Compound	Symmetry	Case	Theory	Remark	Result	expt.
Zr2Te3F2	P-1, triclinic	-	r2SCAN+rVV10	-	density 5.68 g/cc; E_hull (compound itself excluded from the hull) 43 meV per atom; E_coh 5.13 eV per atom; DOS at EF 0.10 per eV per atom	-
tetragonal iron platinum (001) on face-centered cubic gold (100)	-	-	r2SCAN+rVV10	-	work of separation (WoS) 3.80 J m-2; shortest distance across the interface 2.57 Å; contact potential Vc -0.382 eV	-
Sc8As3SeS4	R-3m	-	r²SCAN	-	C11 172 GPa; C12 47.7 GPa; C13 65.2 GPa; C33 161 GPa; C44 79.0 GPa; C14 -21.4 GPa	-
CsRbH4As2	Pm, monoclinic	-	r²SCAN	without LO-TO splitting	highest optical phonon frequency at Γ 2120 1/cm	-
Pb3CdSe4	R-3m	-	r2SCAN+rVV10	-	effective mass of electrons in the (001) plane 0.26 m_0; effective electron mass in the c direction 0.18 m_0	-
W2TiMoSe8	P3m1, trigonal	-	rVV10	-	min. optical phonon freq. at Γ (imag. as negative) 14.31 1/cm	-
thortveitite (scandium pyrosilicate)	-	missing Sc atom, at the defect's most favorable μ limit	r2SCAN with HSE06 band edges	-	formation energy with the Fermi level at midgap 3.15 eV	-
V2Rh3	Immm, orthorhombic	-	r²SCAN	-	min. optical phonon freq. at Γ (imag. as negative) 92.93 1/cm	-
NbVRu	P4/nmm, tetragonal	-	r²SCAN	-	Nb 4d partial density of states at the Fermi level per eV per Nb atom 0.99; V 3d partial density of states at the Fermi level per eV per V atom 0.47; Ru 4d partial density of states at the Fermi level per eV per Ru atom 0.43	-
MgSc2Sn	P4/mmm, tetragonal	-	r²SCAN	-	bulk modulus 67 GPa	-
ZnInGaTe2Se2	P1, triclinic	-	r2SCAN+rVV10 and r2SCAN	signs depend on the cell's orientation	d21 coefficient -0.4 pC/N; d22 coefficient 0.5 pC/N; d23 coefficient 0.1 pC/N; d24 coefficient 1.8 pC/N; d25 coefficient 3.6 pC/N; d26 coefficient -0.6 pC/N	-
MgSb2	I4122, tetragonal	temperature: 300, bands: hse06, carriers: holes, doping: 19	AMSET without the carriers' screening of phonons (r2SCAN's bands fitted to HSE06's, with spin-orbit coupling)	-	p-type carrier mobility at 300 K computed with AMSET 217 cm2/V·s; AMSET-calculated p-type mobility at 300 K along the axis with the second-highest mobility 223 cm2/V·s; Fröhlich scattering fraction for holes in the impurity-free crystal at 300 K 93 %; inverse hole lifetime due to polar phonons in the impurity-free crystal at 300 K 22.7 per ps; AMSET-calculated mobility at 300 K for a hole concentration of 10¹⁹ cm⁻³ 143 cm2/V·s; AMSET electrical conductivity at 300 K for a hole concentration of 10¹⁹ cm⁻³ 229 S/cm	-
AgMnVSe4	Imma, orthorhombic	-	r2SCAN+U	-	density 5.58 g/cc; DOS at EF 0.31 per eV per atom	-
RhPdGa2	P4/mmm	-	r²SCAN	-	n(Rh 4d) per atom summed over filled states 8.4; Rh 4d-band center vs. EF (occupied states) -2.97 eV; n(Pd 4d) per atom summed over filled states 9.2; Pd 4d-band center vs. EF (occupied states) -4.14 eV; n(Ga 4s) per atom summed over filled states 1.0; Ga 4s-band center vs. EF (occupied states) -7.93 eV	-
HgAs2	C2/m, monoclinic	-	r2SCAN+rVV10	elastically unstable	C46 -2.7 GPa	-
HoN	Fm-3m	-	r2SCANh	4f levels left out	theoretical min. direct gap 1.37 eV	HoN (Fm-3m): smallest direct gap = 1.48 eV (film, optical spectroscopy)
Pa15MoN16	Im-3m, cubic	-	r²SCAN	-	magnetic moment 0.0 μB/atom	-
CsP2AtO8	C2/m, monoclinic	-	r²SCAN	-	ΔE_hull 0.0 meV per atom; density 4.30 g/cc; formation energy per atom including spin-orbit coupling -1.755 eV per atom	-
Ca2Cu7Al12	P-3, trigonal	-	r²SCAN	-	Cu–Al nearest-neighbor distance 2.48 Å; Ca–Cu nearest-neighbor distance 3.09 Å	-
Sc4MgRhCu2	R-3m, rhombohedral	-	r²SCAN	-	free-carrier plasma energy without interband screening 4.08 eV; minimum unscreened plasma energy over polarizations 3.64 eV; lowest bulk plasmon energy 12.77 eV; plasmonic quality factor −ε1/ε2 at 633 nm 0.15; solar energy absorption of an opaque layer 42 %; luminous transmittance T_lum for a 10 nm thin film 35 %	-
LiHgBr3	Cmc21, orthorhombic	-	r2SCAN+rVV10 shifted to the HSE06 gap	-	long-wavelength refractive index 2.03; optical dielectric constant 4.14; refractive index at a wavelength of 589 nm 2.13; Δn (long-wavelength limit) 0.157; birefringence (λ = 589 nm) 0.186; Abbe value 12	-
Sc4GeBiSe2	P2/m, monoclinic	-	r²SCAN	-	n(Bi 6s) per atom summed over filled states 1.6; Bi 6s-band center vs. EF (occupied states) -11.55 eV; n(Bi 6p) per atom summed over filled states 3.9; Bi 6p-band center vs. EF (occupied states) -2.85 eV; n(Se 4p) per atom summed over filled states 4.8; Se 4p-band center vs. EF (occupied states) -4.75 eV	-
Bi2TeS5	Cmcm, orthorhombic	n-type carriers	HSE06 with spin–orbit coupling	-	Seebeck coefficient (1e+18 cm⁻³ doping, 300 K) -463 μV/K; Seebeck coefficient (1e+19 cm⁻³ doping, 300 K) -265 μV/K; Seebeck coefficient (1e+20 cm⁻³ doping, 300 K) -82 μV/K; Seebeck coefficient (1e+21 cm⁻³ doping, 300 K) -8 μV/K	-
KNaLiAsS4	I-4	-	r2SCANh	-	theoretical energy band gap 3.2 eV	-